[r2SCAN+SOC] dicesium trisulfide (Cs₂S₃) (space group Cmc2₁) (remark: The undoped crystal's own electrons and holes change the coefficient by 10 μV/K or more up to 10¹⁸ per cm³ at 900 K, and the second set's often at heavier doping and lower temperature too. Those values hang on the gap, and on giving electrons and holes the same relaxation time. r2SCAN usually makes a gap too narrow. HSE06 gives these bands a gap of 2.41 eV; The holes are so heavy that they may hop rather than move in bands, which the calculation assumes): Seebeck coefficient α at 900 K without doping = -914 uV/K
[r2SCAN with HSE06 band edges] BaAg2S2 (space group P-3m1), interstitial S, in the growth that favours it most: defect formation enthalpy with the Fermi energy at midgap = 1.35 eV
[r2SCAN+rVV10] CuSe₂(101) [Pnnm] deposited on TiO₂(110) [P4₂/mnm]: shortest interatomic distance across the interface = 2.18 angstrom, interface dipole = -0.17 eV
[r2SCAN] Co₂Sn₅ (space group C2/c): small-sphere absorption in water over the 400–700 nm range = 8.1 μm²/μm³, small-sphere absorption in water over the 700–1350 nm range = 3.9 μm²/μm³
[r2SCAN] PdRhTi (space group P6₃/mmc): product of resistivity and electron mean free path along the least favourable axis = 12.1 ×10⁻¹⁶ Ω m²
[r2SCAN] Mo₃V₃W₂ (space group Immm): small-sphere absorption in water over the 400–700 nm range = 10 μm²/μm³, small-sphere absorption in water over the 700–1350 nm range = 3.9 μm²/μm³
[PBEsol] ferroelectric LiTaO3 (space group R3c), +1.5% uniaxial strain along [0001]: average volume per atom = 11 Å^3/atom; vs lab value: unstrained LiTaO3 (R3c): volume = 10.56 Å³/atom (diffraction)
[HSE06] Mn₂O₆SnZn (space group R3), spin-restricted: calculated lowest direct band-gap energy E_dir = 1.632 eV
[r2SCAN] LaN₂Rh₂Sr (space group P-4m2): small-sphere absorption in water over the 400–700 nm range = 27 μm²/μm³, small-sphere absorption in water over the 700–1350 nm range = 7.5 μm²/μm³
[PBEsol] CdSSn (space group P3m1): average volume per atom = 23 Å^3/atom
[r2SCAN] PbCl2-type barium fluoride, temp. 300 K: intragrain lattice thermal conductivity along a for a grain size of 100 nm = 1.4 W m⁻¹ K⁻¹, b-axis lattice thermal conductivity of a single 100 nm grain = 1.4 W m⁻¹ K⁻¹, phonon thermal conductivity in the c direction inside one 100 nm grain = 1.2 W m⁻¹ K⁻¹
[HSE06+D3] BiS₃Si (space group P-31m): calculated lowest direct band-gap energy E_dir = 1.961 eV
[HISS] Ga3Al2P2Sb3 (space group R3m): average volume per atom = 25 Å^3/atom
[r2SCAN+U+rVV10] Br₄Cs₂F₂V (space group C2/m): Néel temperature = 0.87 K, MFA critical temperature T_c = 2.3 K, paramagnetic Curie temperature θ_p = -1.0 K, magnon bandwidth = 1.6 meV, largest spin-wave velocity = 0.97 km s⁻¹
[r2SCAN] AgGa₂NaS₄ (space group I-4): average electron effective mass = 0.24 m_0
[r2SCAN+rVV10] K₂MgSnTe₄ (space group I-42m), temp. 300 K: cutoff frequency for 50% of the phonon heat transport in 100 nm grains = 37 cm-1, cutoff frequency for 90% of the phonon heat transport in 100 nm grains = 92 cm-1
[r2SCAN] CsCl-type MnHg (space group Pm-3m): average Mn Bader charge = 0.80 e, average Hg Bader charge = -0.80 e
[PET-OMat-S (machine-learned potential)] CSi₇ (space group Cm): lowest q = 0 optical phonon frequency ν_opt (minus sign if imaginary) = 112.4 cm-1
[PET-OMAD-S (machine-learned potential)] Al₂SSi (space group I-42d) (remark: without LO-TO splitting): highest Γ-point phonon frequency = 475 cm-1
[HSE06+SOC] TaRhSi (space group Pnma), electrons: thermopower at 600 K for a doping level of 1e+18 cm⁻³ = 7 uV/K, thermopower at 600 K for a doping level of 1e+19 cm⁻³ = 7 uV/K, thermopower at 600 K for a doping level of 1e+20 cm⁻³ = 5 uV/K, thermopower at 600 K for a doping level of 1e+21 cm⁻³ = -14 uV/K
[r2SCAN+rVV10] PtSi(100) [Pnma] deposited on Ba₃P₄(010) [Fdd2] (remark: this method failed a lab check: work of separation): work of separation = 1.61 J m⁻²
[r2SCAN+SOC] AcGaS₄Sr (space group P2₁/m): spin-splitting energy ΔE (VB) = 0.00 meV, k-linear spin-splitting coefficient of the valence band = 0.00 eV Å, conduction band spin-splitting energy = 0.00 meV, coefficient α of the linear-in-k spin splitting in the conduction band = 0.00 eV Å
[r2SCAN+rVV10] GeS₂Se₂Sr₂ (space group P2₁/m): elastic stiffness constant C44 = 20.6 GPa, elastic stiffness constant C55 = 28.4 GPa, elastic stiffness constant C66 = 12.5 GPa, elastic stiffness constant C15 = -12.2 GPa, elastic stiffness constant C25 = 1.4 GPa, elastic stiffness constant C35 = 8.1 GPa
[r2SCAN] monoclinic gallium oxide, Ge–Ge complex (Ge_Ga–Ge_Ga) (remark: at or just beyond a band edge in HSE06): (+2/0) defect level above the top of the valence band = 3.32 eV